We ran r2SCAN meta-GGA on TaW2Si6 [C222] and found that its energy of formation is -0.31 eV per atom. When Li3Ag3PbBr8 [R3m] is calculated with r2SCAN+rVV10, the energy of formation is -1.04 eV per atom. We ran r2SCAN+rVV10 on Tl2CaInBr5 [Cmc2_1] and found that its energy of formation is -1.30 eV per atom. When RhPd3 [I4/mmm] is calculated with r2SCAN meta-GGA, the energy of formation is 0.06 eV per atom. We ran PET-OMat-S (machine-learned potential) on Ag3In2 [P-3m1] and found that its energy of formation is -0.02 eV per atom. When Pb6HgCl12 [R-3] is calculated with r2SCAN+rVV10, the energy of formation is -1.28 eV per atom. We ran r2SCAN+rVV10 on Ag2HgSiS4 [I-4] and found that its energy of formation is -0.41 eV per atom. When Mn4ZnC2As [P-6m2] is calculated with r2SCAN meta-GGA, the energy of formation is -0.05 eV per atom. When EuGd2BeO5 [P21/c] is calculated with r2SCAN meta-GGA, the energy of formation is -3.42 eV per atom. We ran DFT (PBEsol) on SrMg5Se2S4 [C2] and found that its energy of formation is -1.48 eV per atom. We ran r2SCAN meta-GGA on BaCa2Zn [P4/mmm] and found that its energy of formation is -0.08 eV per atom. When Sc2Co [I4/mcm] is calculated with HSEsol, the energy of formation is -0.09 eV per atom. When it is measured, the formation enthalpy is -80.2 kJ/mol (by direct synthesis calorimetry). When C15H16N2O [Cc] is calculated with r2SCAN+rVV10, the energy of formation is -0.13 eV per atom. We ran r2SCAN meta-GGA on YSbO3 [R3m] and found that its energy of formation is -2.60 eV per atom. When Ti2Pd3Zn [P4mm] is calculated with r2SCAN meta-GGA, the energy of formation is -0.62 eV per atom. When ZnAl2SnO6 [P-3m1] is calculated with r2SCAN+rVV10, the energy of formation is -2.38 eV per atom. We ran r2SCAN meta-GGA on SrAgSi2 [Cmcm] and found that its energy of formation is -0.35 eV per atom. When La3GaCrS7 [P6_3] is calculated with r2SCAN meta-GGA, the energy of formation is -1.93 eV per atom. We ran r2SCAN meta-GGA on TiNbAu [P4/nmm] and found that its energy of formation is -0.32 eV per atom. We ran optPBE-vdW on Zr2ZnGe [P4/mmm] and found that its energy of formation is -0.37 eV per atom. We ran r2SCAN meta-GGA on Cd3(CO3)2 [R-3c] and found that its energy of formation is -1.19 eV per atom. When K2Na3InCl6 [C2/m] is calculated with r2SCAN+rVV10, the energy of formation is -1.97 eV per atom. When c-ZrO2 is calculated with RPA@r2SCAN, the energy of formation is -3.65 eV per atom. In the lab, ZrO2 (monoclinic, P21/c) shows a formation enthalpy of -258.1 kcal/mol, or -3.731 eV/atom. We ran vdW-DF3-opt2 on Ba2ZnWO6 [Fm-3m] and found that its energy of formation is -2.69 eV per atom. We ran r2SCAN+SOC on AuAg [I41/amd] and found that its energy of formation is -0.07 eV per atom. Experiment gives Ag0.5Au0.5 (alloy, Fm-3m) a formation enthalpy of -0.95 kcal/mol (solid solution). When HoRh2P2 [P-3m1] is calculated with r2SCAN meta-GGA, the energy of formation is -1.24 eV per atom. We ran r2SCAN+rVV10 on FeSc2RuTe6 [Pm] and found that its energy of formation is -0.80 eV per atom. When C12H11IN2S [Cc] is calculated with r2SCAN+rVV10, the energy of formation is 0.00 eV per atom. When Cu2BiSbS2Cl4 [Amm2] is calculated with PET-MAD-S 1.6 (machine-learned potential), the energy of formation is -0.70 eV per atom. We ran r2SCAN meta-GGA on ScMgAl6 [Fm-3m] and found that its energy of formation is -0.21 eV per atom. When HfZr4C5 [I4/mmm] is calculated with DFT (PBEsol), the energy of formation is -0.95 eV per atom. We ran vdW-DF-cx on Pb2Mg2STe2Se [Amm2] and found that its energy of formation is -0.76 eV per atom.